Task: estimate the r²SCAN+U result for YBiMg6O9 (space group P21/m).
Answer: theoretical band gap 2.63 eV

Q: What does DFT (r2SCAN) give for NbO₅As (space group Pnma)?
A: The theoretical band gap is 2.96 eV.

Q: What does evGW0@r²SCAN give for Bi₄O₇ (space group P1̄)?
A: The theoretical band gap is 2.45 eV.
Experimentally, it has a band gap of 1.82 eV (powder, UV-vis diffuse reflectance).

Q: What does hybrid DFT (HSE06) give for CdS (space group Pm3̄n)?
A: The theoretical band gap is 2.33 eV.
Measurements on CdS (P63mc) find a band gap of 2.42 eV (bulk).

Q: What does GW (G₀W₀@r²SCAN) give for AgScTe2 (space group P-3m1)?
A: The theoretical band gap is 1.05 eV.

Task: estimate the hybrid DFT (HSE06) result for a random alloy of HfSe1.5S1.5 (space group P21/m).
Answer: theoretical band gap 1.57 eV

Q: What does DFT (r2SCAN) give for Sc4CNS2 (space group P2/m)?
A: The theoretical band gap is 0.00 eV.

Task: estimate the rev-vdW-DF2 result for (CH₃Cl)₂(Cl₂) (space group P1̄).
Answer: theoretical band gap 2.74 eV

Task: estimate the hybrid DFT (HSE06) result for Sr2PdHfO6 (space group P21/c).
Answer: theoretical band gap 3.06 eV

Q: What does hybrid DFT (HSE06) give for ZrAg₃TlSe₄ (space group P4̄3m)?
A: The theoretical band gap is 2.57 eV.

Q: What does DFT (PBEsol) give for WBaS₄ (space group I4₁/a)?
A: The theoretical band gap is 1.40 eV.

Q: What does WC give for Co₄Si (space group I4/m)?
A: The theoretical band gap is 0.00 eV.

Q: What does DFT (r2SCAN) give for NbSrNO₂ (space group I4cm)?
A: The theoretical band gap is 1.74 eV.
As measured, NbSrNO2 (alloy, I4/mcm) has a band gap of 1.9 eV (optical absorption edge).

Q: What does hybrid DFT (HSE06) give for Ag2PdGeSe4 (space group I-4)?
A: The theoretical band gap is 0.00 eV.

Q: What does hybrid DFT (HSE06) give for C₂₇H₃₄N₆RuSi₃ (space group R3)?
A: The theoretical band gap is 3.76 eV.

Task: estimate the hybrid DFT (HSE06) result for IrInGe (space group P4/nmm).
Answer: theoretical band gap 0.00 eV

Q: What does hybrid DFT (HSE06) give for Al₂Ge₂O₇ (space group P2₁/c)?
A: The theoretical band gap is 5.42 eV.

Q: What does WC give for AlRh (space group P2₁3) (on the lattice of PdAl)?
A: The theoretical band gap is 0.00 eV.

Task: estimate the hybrid DFT (HSE06) result for BaSiGe (space group P2/m) (1 + 1 superlattice).
Answer: theoretical band gap 0.00 eV

Q: What does hybrid DFT (HSE06) give for InSbO₄ (space group I4₁md)?
A: The theoretical band gap is 2.27 eV.

Q: What does r²SCANh give for K₅H₄Br (space group Immm) (on the lattice of K5H4Cl)?
A: The theoretical band gap is 4.69 eV.

Task: estimate the DFT (r2SCAN) result for moganite (SiO₂) (space group C2/c) (+3% biaxial strain in the (100) plane, other dimensions held).
Answer: theoretical band gap 6.39 eV
In the lab, unstrained SiO2 (hexagonal, P3121) shows a band gap of 8.9 eV (direct).

Task: estimate the SCAN result for TaP (space group I4₁md).
Answer: theoretical band gap 0.00 eV
In experiments on it, the band gap is 0 eV (metallic, no gap).

Q: What does hybrid DFT (HSE06) give for Cd₂NaF₅ (space group Cmcm)?
A: The theoretical band gap is 5.44 eV.